Simulation summary

CaSn5 [P6/mmm] was studied in r²SCAN, where its interband contribution to ε$_{2}$ at 3 eV equals 9.3 and its interband contribution to ε$_{2}$ at 5 eV equals 3.5. When CuAl0.5Ga0.5O2 (alloy, R-3m) is measured, the band gap is 2.84 eV (optical absorption). Within PBEsol+SOC, Cu$_{2}$GaAlO$_{4}$ [P-3m1] is found to have a theoretical widest band gap in the vicinity of the Fermi level of 1.339 eV and a theoretical energy of the lowest unoccupied state relative to the highest occupied state of 1.339 eV.